Simulation summary

At the HSEsol level, orthorhombic CaLaPdCu (Amm2, no. 38) shows a calculated energy band gap of 0.00 eV. At the r²SCAN+U level, Mg2FeMoO6 (P1) shows a n(Fe 3d) per atom summed over filled states of 6.1, a VBM-referenced center of mass of the occupied Fe 3d partial DOS of -3.59 eV, a n(Mo 4d) per atom summed over filled states of 3.3, a VBM-referenced center of mass of the occupied Mo 4d partial DOS of -6.18 eV, a n(O 2p) per atom summed over filled states of 5.1 and a VBM-referenced center of mass of the occupied O 2p partial DOS of -4.19 eV. According to r²SCAN+rVV10, monoclinic C₂H₄N₄O₃S (P2₁/c, no. 14) has an electric field gradient (EFG) V_zz at sulfur nuclei of 18.3 ×10²¹ V/m², a η of the EFG at S of 0.68, a S quadrupolar coupling magnitude of 30.7 MHz and a highest ν_NQR(S) of 16.5 MHz. In experiments on CrCl3 (C2/m), the formation enthalpy is -570.3 kJ/mol, or -1.478 eV/atom (monoclinic, 298 K). According to HSE06 hybrid DFT, CrCl3 (C2/m) has an E_f of -1.45 eV/atom. According to r²SCAN+rVV10 with HSE06 band edges, orthorhombic GeSe(001) with a B2 TbMg(110) overlayer (remark: this method failed a lab check: a barrier's change between two metals on one substrate; 4f levels left out) has a Schottky barrier to the conduction band of 1.32 eV and a Schottky barrier to the valence band of 0.01 eV. According to r2SCAN meta-GGA, orthorhombic Y₂Au₃Zn₉ (Cmcm, no. 63) has a minimum Zn–Zn interatomic distance of 2.56 Å, a shortest Au–Zn bond length of 2.60 Å and a shortest Y–Zn bond length of 3.04 Å. According to r²SCAN+rVV10, monoclinic ReBrCl₆ (C2/c, no. 15) has an electron effective mass m_n* (density of states) of 7.5 m_e, an effective density of states in the conduction band at 300 K of 5.2e+20 cm^-3, an energy difference from the first conduction band to the next with the same spin of 0.01 eV, an effective mass (holes) of 7.8 m_e, an effective hole mass for density of states calculations of 6.5 m_e and a hole effective density of states (Nv) at 300 K of 4.1e+20 cm^-3. According to r2SCAN meta-GGA, ScAuIn2 (P4/mmm) has an electric field gradient (EFG) V_zz at scandium nuclei of 0.27 ×10²¹ V/m², a η of the EFG at Sc of 0.00, a Sc quadrupolar coupling magnitude of 1.44 MHz, a highest ν_NQR(Sc) of 0.309 MHz, an electric field gradient (EFG) V_zz at indium nuclei of 11.0 ×10²¹ V/m² and a η of the EFG at In of 0.47. According to r2SCAN meta-GGA, monoclinic Ba₄Ge₅Si₂ (P2/m, no. 10) has a ρλ product along the least favorable axis of 44.2 ×10⁻¹⁶ Ω m². According to r2SCAN meta-GGA, the (101) surface of Y5Ir4Ge10 (P4/mbm) has a γ_surf of 1.48 J m-2. At the GW (G₀W₀@r²SCAN) level, HgAs2O6 (P-31m) shows a calculated energy band gap of 3.06 eV. According to r²SCAN + spin-orbit coupling, holes in Al2O3 (Pna21) (remark: The holes are so heavy that they may hop rather than move in bands, which the calculation assumes) has a thermoelectric power (TEP) at 300 K with doping of 1e+18 per cubic centimetre of 793 uV/K, a thermoelectric power (TEP) at 300 K with doping of 1e+19 per cubic centimetre of 594 uV/K, a thermoelectric power (TEP) at 300 K with doping of 1e+20 per cubic centimetre of 397 uV/K and a thermoelectric power (TEP) at 300 K with doping of 1e+21 per cubic centimetre of 203 uV/K. According to r2SCAN meta-GGA, tetragonal Nb₈Mo (I4/mmm, no. 139) has a spectral width of the hyperbolic regime of 0.00 eV and an average imaginary part of the interband relative permittivity (800–2500 nm) of 22. In the lab, LaP (NaCl type, Fm-3m) shows a formation enthalpy of -72.2 kcal/mol. According to r²SCAN+rVV10, LaP (P63/mmc) has an E_f of -1.71 eV/atom. At the DFT (PBEsol) level, the (100) surface plane of orthorhombic WRh₃ (Pmmn, no. 59) (10.8 Å thick) shows a work function of 5.20 eV. According to r2SCAN meta-GGA, tetragonal Y₃Fe₂ (P4/mbm, no. 127) has an E_f of 0.15 eV/atom. According to r²SCAN+rVV10, Cmcm Pd3Te2(010) on Fm-3m NaCl(100) (remark: this method failed a lab check: work of separation) has a W_sep of 0.488 J m-2. According to r2SCAN meta-GGA, tetragonal BiAlRuO₆ (P4₂nm, no. 102) (calculated at 300 K) has a median heat-carrier MFP of 81 nm, a median v_g (heat carriers) of 3.3 km s⁻¹ and a median τ_ph (heat carriers) of 21 ps. At the r²SCAN+rVV10 level, Rb2Ni2USe4 (P-1) shows an absolute value of the spin moment μ_S at the Ni site (SOC included) of 0.93 Bohr magnetons, an absolute value of the spin moment μ_S at the U site (SOC included) of 1.90 Bohr magnetons and a net spin moment with SOC of 0.10 μB per formula unit. According to r²SCAN+rVV10, tetragonal TlInGa₂Br₈ (I-4m2, no. 119) has an energy above the hull (EAH) of 41 meV/atom, a crystal binding energy relative to isolated atoms of 2.82 eV/atom, a theoretical density of 4.18 g/cm³ and a spin-orbit-corrected formation energy per atom of -0.887 eV/atom. According to r2SCAN meta-GGA, orthorhombic Pd₃In₂Ga₂ (Immm, no. 71) has a Pd 4d projected DOS at the Fermi level (states/eV per Pd atom) of 0.20, an In 5s projected DOS at the Fermi level (states/eV per In atom) of 0.074, an In 5p projected DOS at the Fermi level (states/eV per In atom) of 0.27, a Ga 4s projected DOS at the Fermi level (states/eV per Ga atom) of 0.091 and a Ga 4p projected DOS at the Fermi level (states/eV per Ga atom) of 0.27. At the DFT (PBEsol) level, the (100) surface plane of monoclinic CoNiInSb (P2₁, no. 4) (14.6 Å thick) shows a γ_surf of 0.76 J m-2. According to r2SCAN meta-GGA, the (10-10) surface plane of NiAs-type BeSe (terminated by Se over 2 Be) has an outward relaxation of surface Se atoms relative to the slab center of 0.06 Å. According to DFT-LDA, trigonal WZrS₂Se₂ (P3m1, no. 156) (+0.8% isotropic strain within the (0001) plane) has a DOS near E_F (about ±0.2 eV) of 0.299 states/eV per atom. At the optB88-vdW level, trigonal Zr₄Ga₂CN (P-3m1, no. 164) (remark: doubtful: it includes the strain energy of another functional's geometry) shows an E_f of -1.08 eV/atom. According to r2SCAN meta-GGA, orthorhombic Gd₃TaO₇ (Pnma, no. 62) has a magnetization M of 0.00 μB per atom. According to HSE06 hybrid DFT, rhombohedral GaAlCr₂O₆ (R3, no. 146) has a largest unsigned sphere-projected magnetic moment among chromium sites of 2.48 Bohr magnetons. Measurements on BaMo(PO4)2 (C2/m) find a volume of 14.06 Å³/atom (diffraction). According to r²SCAN+U, triclinic BaMo(PO₄)₂ (P-1, no. 2) has a V/N of 14.2 Å^3/atom. According to r²SCAN+rVV10, rhombohedral Sr₃La₃MgTe₈ (R-3m, no. 166) has a shear modulus of elasticity of 21.8 GPa, a Young's modulus of 55.5 GPa, a Poisson's coefficient ν of 0.27, a theoretical density of 5.20 g/cm³, a bulk modulus (K) of 40.7 GPa and a universal anisotropic index of 1.7. At the r2SCAN meta-GGA level, orthorhombic SrSn₂O₅ (Pbam, no. 55) shows a magnetization M of 0.00 μB per atom. At the r²SCAN + spin-orbit coupling level, valence-band holes in monoclinic BaSi(PO₄)₂ (C2/m, no. 12) shows a thermoelectric power (TEP) at 300 K with doping of 1e+18 per cubic centimetre of 683 uV/K, a thermoelectric power (TEP) at 300 K with doping of 1e+19 per cubic centimetre of 485 uV/K, a thermoelectric power (TEP) at 300 K with doping of 1e+20 per cubic centimetre of 291 uV/K and a thermoelectric power (TEP) at 300 K with doping of 1e+21 per cubic centimetre of 111 uV/K. At the r2SCAN meta-GGA level, orthorhombic SrCaRh₂In₄ (Amm2, no. 38) shows an elastic constant C44 of 26.7 GPa, an elastic constant C55 of 32.6 GPa and an elastic constant C66 of 56.3 GPa.